DFT results

Ga3ZnFe4 (space group R-3m), -0.8% uniaxial strain along [1-100] / PBEsol+DMFT / electronic heat capacity coefficient γ: 75.296 mJ/(mol K²)
ZnO (space group P3m1) / r²SCAN / isochoric heat capacity (50 K): 8.0 J/(mol K) / isochoric heat capacity (100 K): 18.2 J/(mol K) / isochoric heat capacity (200 K): 32.2 J/(mol K) / isochoric heat capacity (298 K): 39.8 J/(mol K) / isochoric heat capacity (600 K): 47.0 J/(mol K) / isochoric heat capacity (1000 K): 48.8 J/(mol K); vs experiment: ZnO (wurtzite, P63mc): heat capacity 40.2 J/(mol K) (298 K)
SnTi3 (space group Pm-3n) / PBEsol+DMFT / electronic heat capacity coefficient γ: 21.112 mJ/(mol K²)
Nb3Ru (space group P4/mmm) / PET-OMAD-S (machine-learned potential) / lowest optical phonon at the zone centre (negative if imaginary): 121.5 cm⁻¹ / mean linear thermal expansion coefficient at 300 K: 7.565 10⁻⁶/K / mean Grüneisen parameter at 300 K: 1.784 / heat capacity at constant pressure at 300 K: 95.68 J/(mol K) / entropy at 298.15 K: 130.80 J/(mol K)
amorphous zinc tin oxide (Sn/(Zn+Sn) = 0.36) / r2SCAN+rVV10 (remark: a learned potential made the glass) / vibrational entropy at 300 K: 2.63 k_B per atom / zero-point energy: 62.1 meV/atom
NpNa4O5 (space group I4/m) / r²SCAN / isochoric heat capacity (50 K): 31 J/(mol K) / isochoric heat capacity (100 K): 92 J/(mol K) / isochoric heat capacity (200 K): 174 J/(mol K) / isochoric heat capacity (298 K): 208 J/(mol K) / isochoric heat capacity (600 K): 237 J/(mol K) / isochoric heat capacity (1000 K): 245 J/(mol K); vs experiment: heat capacity 219 J/(mol K) (polycrystal, 298.15 K, relaxation calorimetry)
amorphous hafnium zirconium aluminum oxynitride (Hf0.46Zr0.36Al0.18O1.56N0.233) / r2SCAN+rVV10 (remark: a learned potential made the glass) / vibrational entropy at 300 K: 2.25 k_B per atom / zero-point energy: 71.4 meV/atom
Ga2Pt2NiMnTi2 (space group P-4m2) / r²SCAN / energy above hull: 84 meV/atom / cohesive energy: 4.96 eV/atom / states at Fermi level: 0.61 per eV per atom / unenhanced Sommerfeld coefficient: 11.52 mJ/(mol K²) / density: 10.76 g/cm³ / formation energy with spin-orbit coupling: -0.668 eV/atom
IrMg2Ca6 (space group Fm-3m) / r²SCAN / energy above hull: 79 meV/atom / cohesive energy: 2.68 eV/atom / states at Fermi level: 0.62 per eV per atom / unenhanced Sommerfeld coefficient: 13.14 mJ/(mol K²) / density: 2.52 g/cm³ / formation energy with spin-orbit coupling: -0.107 eV/atom
Cu6LuSe8 (space group Fm-3m) / PBEsol+DMFT / electronic heat capacity coefficient γ: 8.62 mJ/(mol K²)
Ir2Ni4Ca (space group I4/mmm) / r²SCAN / energy above hull: 102 meV/atom / cohesive energy: 5.12 eV/atom / states at Fermi level: 0.69 per eV per atom / unenhanced Sommerfeld coefficient: 11.48 mJ/(mol K²) / density: 11.39 g/cm³ / formation energy with spin-orbit coupling: -0.139 eV/atom
SnNb4B2P (space group P-6m2) / r²SCAN / energy above hull: 59 meV/atom / cohesive energy: 6.31 eV/atom / states at Fermi level: 0.37 per eV per atom / unenhanced Sommerfeld coefficient: 7.04 mJ/(mol K²) / density: 7.36 g/cm³ / formation energy with spin-orbit coupling: -0.720 eV/atom
Mn2Ti4C (space group Fd-3m), double counting: fixed, bands: pbesol, kelvin: 600 / PBEsol+DMFT at 600 K with a fixed double counting / magnetic ions' share of the states at the poorer edge of the gap by DMFT, taken as 0 if there is no gap or a wide band sets it: 0.00 % / electronic heat capacity coefficient by DMFT: 32.2 mJ/(mol K²)
Ga4MnMgSe8 (space group P-4) / r2SCAN+rVV10 / vibrational entropy (50 K): 67 J/(mol K) / vibrational entropy (100 K): 182 J/(mol K) / vibrational entropy (200 K): 368 J/(mol K) / vibrational entropy (298 K): 494 J/(mol K) / vibrational entropy (600 K): 731 J/(mol K) / vibrational entropy (1000 K): 907 J/(mol K)
HfGeO4 (space group I4_1/amd) / r²SCAN / lowest optical phonon at the zone centre (negative if imaginary): 115.1 cm⁻¹ / mean linear thermal expansion coefficient at 300 K: 2.602 10⁻⁶/K / mean Grüneisen parameter at 300 K: 0.668 / heat capacity at constant pressure at 300 K: 108.96 J/(mol K) / entropy at 298.15 K: 107.28 J/(mol K)
Sc6TeSe3S2 (space group C2/m) / r²SCAN / energy above hull: 88 meV/atom / cohesive energy: 5.12 eV/atom / states at Fermi level: 0.58 per eV per atom / unenhanced Sommerfeld coefficient: 16.3 mJ/(mol K²) / density: 4.75 g/cm³ / formation energy with spin-orbit coupling: -1.791 eV/atom
CoAlIrO6 (space group P-31c) / r2SCAN+U / energy above hull: 122 meV/atom / states at Fermi level: 0.14 per eV per atom / unenhanced Sommerfeld coefficient: 2.97 mJ/(mol K²) / density: 6.91 g/cm³ / formation energy with spin-orbit coupling: -1.547 eV/atom
Zn8RuMg3 (space group P3m1) / r²SCAN / energy above hull: 30 meV/atom / cohesive energy: 2.09 eV/atom / states at Fermi level: 0.18 per eV per atom / unenhanced Sommerfeld coefficient: 5.2 mJ/(mol K²) / density: 6.45 g/cm³
ZnCa2SrN (space group P4/mmm) / r2SCAN+rVV10 / energy above hull: 85 meV/atom / cohesive energy: 3.12 eV/atom / states at Fermi level: 0.07 per eV per atom / unenhanced Sommerfeld coefficient: 0.85 mJ/(mol K²) / density: 3.32 g/cm³
Au3Pd4Ge (space group I4/mmm) / r²SCAN / energy above hull: 70 meV/atom / cohesive energy: 4.02 eV/atom / states at Fermi level: 0.41 per eV per atom / unenhanced Sommerfeld coefficient: 7.84 mJ/(mol K²) / density: 14.23 g/cm³ / formation energy with spin-orbit coupling: -0.201 eV/atom
AlAuYb (space group Pnma) / r²SCAN / energy above hull: 0.0 meV/atom / cohesive energy: 3.83 eV/atom / states at Fermi level: 0.76 per eV per atom / unenhanced Sommerfeld coefficient: 5.34 mJ/(mol K²) / density: 10.66 g/cm³ / formation energy with spin-orbit coupling: -0.864 eV/atom
La2RuIr3Ge4 (space group P-4m2) / r²SCAN / energy above hull: 14 meV/atom / cohesive energy: 5.94 eV/atom / states at Fermi level: 0.48 per eV per atom / unenhanced Sommerfeld coefficient: 11.3 mJ/(mol K²) / density: 11.07 g/cm³ / formation energy with spin-orbit coupling: -0.828 eV/atom
Ni5BaGe3 (space group Cmcm) / r²SCAN / energy above hull: 3 meV/atom / cohesive energy: 4.50 eV/atom / states at Fermi level: 0.50 per eV per atom / unenhanced Sommerfeld coefficient: 10.53 mJ/(mol K²) / density: 7.71 g/cm³
Hg2NaBr (space group Cmcm) / r2SCAN+rVV10 / energy above hull: 92 meV/atom / cohesive energy: 1.83 eV/atom / states at Fermi level: 0.10 per eV per atom / unenhanced Sommerfeld coefficient: 0.96 mJ/(mol K²) / density: 7.77 g/cm³ / formation energy with spin-orbit coupling: -0.799 eV/atom